Within hybrid DFT (HSE06), Br6 Fr2 La1 Na1 (Fm-3m, no. 225) is found to have a calculated smallest direct gap of 5.46 eV, a calculated band gap with SOC of 5.35 eV and a calculated direct band gap with SOC of 5.35 eV.
Within hybrid DFT (HSE06), bayerite Al(OH)3 (P21/c) is found to have a calculated smallest direct gap of 7.59 eV.
Within DFT (LDA), La2 O6 S1 (C2/c, no. 15) is found to have a calculated smallest direct gap of 4.92 eV. In the lab, it shows a band gap of 5.3 eV (monoclinic).
Within B3LYP, monoclinic ZrO2 is found to have a calculated smallest direct gap of 5.65 eV. As measured, ZrO2 (P21/c) has a smallest direct gap of 5.3 eV (monoclinic, electron energy loss spectroscopy).
Within hybrid DFT (HSE06), Pb1 Sn4 Te5 (R-3m, no. 166) is found to have a calculated smallest direct gap of 0.36 eV and a calculated band gap with SOC of 0.00 eV.
Cr1 Hf2 Li2 S6 (C2/m, no. 12) was studied in hybrid DFT (HSE06), where its calculated smallest direct gap equals 1.20 eV and its calculated band gap with SOC equals 1.20 eV.
Within r2SCAN+rVV10, Be1 Mg3 Te4 (P-43m, no. 215) is found to have a calculated smallest direct gap of 2.95 eV.
Within hybrid DFT (HSE06), β-KSiH3 is found to have a calculated smallest direct gap of 3.24 eV and a calculated band gap with SOC of 3.24 eV.
Within DFT (r2SCAN), Ag1 Cu1 F6 Li1 (C2/c, no. 15) is found to have a calculated smallest direct gap of 0.86 eV.
Cd1 O3 Zn2 (Cc, no. 9) was studied in hybrid DFT (HSE06), where its calculated smallest direct gap equals 1.72 eV.
Ac2 Co1 Fe1 O6 (P4/mmm, no. 123) was studied in hybrid DFT (HSE06), where its calculated smallest direct gap equals 2.94 eV and its calculated band gap with SOC equals 2.78 eV.
FrAtCl2 (R-3m) was studied in hybrid DFT (HSE06), where its calculated smallest direct gap equals 3.43 eV, its calculated band gap with SOC equals 2.64 eV and its calculated direct band gap with SOC equals 2.95 eV.
Ca2 Ga1 Te5 Y1 (Cmc21, no. 36) was studied in hybrid DFT (HSE06), where its calculated smallest direct gap equals 1.39 eV, its calculated band gap with SOC equals 1.13 eV and its calculated direct band gap with SOC equals 1.13 eV.
Ge1 I1 Rb2 S4 Sb1 (P21, no. 4) was studied in hybrid DFT (HSE06), where its calculated smallest direct gap equals 2.75 eV.
Within DFT (r2SCAN), B11 Li6 O22 Rb5 (C2, no. 5) is found to have a calculated smallest direct gap of 5.13 eV.
PbSiF6 (R-3m) was studied in hybrid DFT (HSE06), where its calculated smallest direct gap equals 7.95 eV and its calculated band gap with SOC equals 6.93 eV.
Within hybrid DFT (HSE06), B1 Na1 O6 Si2 (C2/c, no. 15) is found to have a calculated smallest direct gap of 7.48 eV and a calculated band gap with SOC of 7.10 eV.
Within hybrid DFT (HSE06), H1 Na2 O3 P1 (P21/c, no. 14) is found to have a calculated smallest direct gap of 7.71 eV and a calculated band gap with SOC of 7.60 eV.
Within r2SCAN+U+rVV10, Cl4 Fe1 H1 (P21/m, no. 11) is found to have a calculated smallest direct gap of 2.41 eV.